{"formula": "ZnMgO₂", "sg": "P6̄m2", "case": "ε_biax = -2% in the (0001) plane", "xc": "PET-MAD-S 1.6 (machine-learned potential)", "mean lattice thermal conductivity at 300 K [W/(m K)]": 24.79, "lattice thermal conductivity across the c axis at 300 K [W/(m K)]": 20.17, "lattice thermal conductivity along the c axis at 300 K [W/(m K)]": 34.04, "mean lattice thermal conductivity at 300 K with a single isotope of each element [W/(m K)]": 26.07}
{"formula": "Heusler YPd2Pb", "sg": "Fm-3m", "xc": "r²SCAN", "calculated band gap [eV]": 0.0, "observed": "band gap = 0 eV (BiF3 type, a metal, no gap)"}
{"formula": "K2Pt7", "sg": "R-3m", "xc": "r²SCAN", "net magnetic moment [μB per atom]": 0.0}
{"formula": "Pd₂Rb₃H₅", "sg": "Immm", "xc": "r²SCAN+rVV10", "formation energy [eV per atom]": -0.2}
{"formula": "LiInGeTe4", "sg": "I-4", "xc": "r²SCAN+rVV10", "density [g/cm³]": 5.18, "cohesive energy [eV/atom]": 3.06}
{"formula": "Ca₃SbCl₃", "sg": "Pm3̄m", "xc": "PET-MAD-S 1.6 (machine-learned potential)", "shear modulus (Hill average) [GPa]": 23.50, "Young's modulus (Hill average) [GPa]": 57.20, "elastic constant C11 [GPa]": 79.86, "elastic constant C12 [GPa]": 10.58, "elastic constant C44 [GPa]": 18.04, "Poisson's ratio (Hill average)": 0.217}
{"formula": "LiNbO3-type TiNiO₃", "xc": "r²SCAN+rVV10", "volume [Å³ per atom]": 10, "observed": "TiNiO3 (R-3): volume = 10.11 Å³/atom (diffraction)"}
{"formula": "BeNiCoSi", "sg": "R3̄m", "xc": "r²SCAN", "density [g/cm³]": 6.63, "energy above competing phases [meV/atom]": 13, "cohesive energy [eV/atom]": 4.96, "states at Fermi level [per eV per atom]": 0.36}
{"formula": "SnGaCa", "sg": "P6₃/mmc", "xc": "r²SCAN", "density [g/cm³]": 4.95, "cohesive energy [eV/atom]": 3.32, "states at Fermi level [per eV per atom]": 0.10}
{"formula": "Ti₄CN₃", "sg": "Pm3̄m", "xc": "GGA-PBE", "density of states within about 0.2 eV of the Fermi level [states/eV per atom]": 0.385}
{"formula": "CoAl2O4", "sg": "Fd-3m", "xc": "AM05", "largest spin moment on one atom [μB]": 2.293, "observed": "ordered moment = 1.9 μB (spinel, for Co, 3 K, neutron powder diffraction)"}
{"formula": "Cs5AuAs2", "sg": "R-3m", "xc": "HSE06, on r²SCAN+rVV10's cells", "HSE06 gap's slope with pressure [meV per GPa]": -93.3}
{"formula": "RhEu₂Si₃", "sg": "C222₁", "xc": "r²SCAN", "bulk modulus [GPa]": 85}
{"formula": "B2 ScAg", "sg": "Pm-3m", "case": "at 5 GPa", "xc": "GGA-PBEsol", "density of states within about 0.2 eV of the Fermi level [states/eV per atom]": 0.813, "mean Fermi velocity [10⁵ m/s]": 4.545, "Drude plasma energy (mean over directions) [eV]": 5.172, "resistivity times mean free path, ρλ (mean over directions) [10⁻¹⁶ Ω m²]": 9.710}
{"formula": "Cr₃KSiO₈", "sg": "Cm", "xc": "GGA-PBEsol", "density [g/cm³]": 4.39}
{"formula": "VRuN", "sg": "I-4m2", "case": "(100) surface, 4.0 Å film", "xc": "MACE-MPA-0 (machine-learned potential)", "surface energy [J/m²]": 1.4}